Compound, Space group, Case, observed, Theory, Remark, Atomic volume [Å3/atom]
AlB2-type MgB2, P6/mmm, -, volume 9.68 Å³/atom (diffraction), r2SCAN meta-GGA, -, 9.5
Sn2VSe6, C2/m, +3% uniaxial strain along [010], -, rev-vdW-DF2, -, 24.3
Ni9Co2Pt, P4/mmm, at 4 GPa, -, HSE06 hybrid DFT, doubtful: the cell isn't fully relaxed, 11.3
Al3RuHf2, R-3m, -, -, r2SCAN meta-GGA, -, 16.7
AlGa2Ni4La, R-3m, -, -, DFT (PBEsol), -, 14.7
C22H26Br2CuN2O4, P-1, -, -, r²SCAN+rVV10, -, 9.5
PtSnTiSe6, P312, at 8 GPa, -, r²SCAN+rVV10, -, 20.7
MnFr3H5, I4/mcm, -, -, r²SCAN+rVV10, -, 24.5
RuMnNb2, Fm-3m, -, -, r2SCAN meta-GGA, -, 15.2
LaLiSTe, R-3m, +0.75% biaxial strain in the (10-10) plane, -, HSE12s, -, 27.9
SnAg2SbSe4, P2/m, -, -, PET-OMat-S (machine-learned potential), -, 23.9
NiCo2Fe3Mn6, Cm, -, -, DFT (PBEsol), -, 10.1
Hg5BeTe6, P3m1, -, -, DFT (PBEsol), -, 32.5
CeRb2Br4F2, C2/m, -, -, r²SCAN+rVV10, -, 29.8
Sc5Al, P4/mmm, -, -, r2SCAN meta-GGA, -, 23.3
BiSn, Imm2, -, -, r²SCAN+rVV10, -, 30.4
Mo5NbTa6, Immm, -, -, r2SCAN meta-GGA, -, 16.9
Gd2Bi4O9, I4/m, -, -, r2SCAN meta-GGA, -, 18.7
InScS2, R-3m, -, -, r²SCAN+rVV10, -, 22.3
Si2CSn, Fmm2, -3% biaxial strain in the (010) plane, -, PET-OMAD-S (machine-learned potential), -, 17.7
AlPt3, I4/mmm, -, -, PET-OMAD-S (machine-learned potential), -, 14.7
indium(III) phosphate (InPO4), Pnma, -, InPO4 (Cmcm): volume 11.75 Å³/atom (diffraction), HSE06 hybrid DFT, -, 12.5
In2MgCa, Fm-3m, -, -, DFT (PBEsol), -, 24.6
BiZn4CsAs2, P4/mmm, -, -, HISS, -, 25.5
Pd13Ge2, C2/m, -, -, r2SCAN meta-GGA, -, 14.9
γ-silicon nitride, Fd-3m, -, "Si3N4 (P63/m): volume 10.39 Å³/atom (200 K, diffraction)", AM05, -, 8.3
CsGeSeS2, P1, -, -, DFT (PBEsol), -, 30.6
In4LaSr, Imm2, -, -, r2SCAN meta-GGA, -, 29.1
MgCdBe2Se4, I-42m, -, -, r²SCAN+rVV10, -, 21.7
VAg2BaSeS3, P1, -, -, r2SCAN meta-GGA, -, 24.4
Zn4As2IBr, I-4, +0.8% biaxial strain in the (100) plane, -, r2SCAN meta-GGA, -, 26.3
Pd3CuAg3O8, C2/m, -, -, r²SCAN+U, -, 13.7